DFT results

Task: estimate the r2SCAN+rVV10 result for amorphous Al79La16Ti5 oxide (remark: a learned potential made the glass).
Answer: harmonic heat capacity (500 K) 0.763 J/(g K) and harmonic heat capacity (600 K) 0.799 J/(g K)

Q: What does a dielectric-dependent hybrid + SOC give for the CaHfO3–NaTaO3 heterointerface, (001) orientation, at the in-plane lattice constant of KTaO3?
A: The hole barrier from the first layer into the second is -0.242 eV, the calculated first layer's gap is 6.70 eV and the calculated second layer's gap is 4.06 eV.

Q: What does r2SCAN meta-GGA give for LaPd6P4 (No. 187)?
A: The electrons per atom (filled shells, P 3p) is 3.5 and the band centre from the Fermi level (filled shells, P 3p) is -4.56 eV.

Q: What does r2SCAN+rVV10 shifted to the HSE06 gap give for ordered MgTe0.75Se0.25 (No. 115)?
A: The refractive index at long wavelengths is 2.23, the electronic permittivity is 4.99, the refractive index at 589 nm is 2.36, the birefringence at long wavelengths is 0.010, the birefringence at 589 nm is 0.016 and the Abbe number is 13.

Task: estimate the DFT (PBEsol) result for SnSe (tin monoselenide) (No. 87) (under biaxial strain of +1.6% in the (001) plane).
Answer: volume 32.5 Å³/atom
Measurements on unstrained SnSe (Fm-3m) find a volume of 27.27 Å³/atom (diffraction).

Q: What does r2SCAN meta-GGA give for the (100) surface of CoIn2 (Fddd) (6.4 Å film)?
A: The mean distance to the nearest neighbour is 2.610 Å, the distance between the film's outermost nuclei is 5.566 Å and the shortest distance between two atoms is 2.466 Å.

Q: What does r2SCAN meta-GGA give for Mo2TiZr2N5 (No. 160)?
A: The volume is 10.8 Å³/atom.

Task: estimate the r2SCAN meta-GGA result for Ni3Pt2Ga2 (No. 12).
Answer: calculated band gap 0.00 eV

Task: estimate the HSE06+BSE result for CsScO2 (No. 129) (constrained to the RbScO2 lattice).
Answer: binding energy of the lowest direct exciton 0.778 eV, energy of the lowest bright exciton 4.192 eV and refractive index at 589 nm with excitons 1.992

Q: What does r2SCAN shifted to the HSE06 gap give for CaAlSiH (P3m1)?
A: The refractive index at long wavelengths is 3.44, the electronic permittivity is 11.8, the refractive index at 589 nm is 4.43, the birefringence at long wavelengths is 0.232, the birefringence at 589 nm is 0.474 and the onset of direct absorption at 1 per μm is 1.69 eV.

Q: What does r2SCAN meta-GGA give for Ca2LaAlN (P4/mmm)?
A: The bulk modulus is 59 GPa.

Q: What does HSE06 hybrid DFT give for C10H8CuN2O6PV (No. 2)?
A: The calculated least direct gap is 3.74 eV.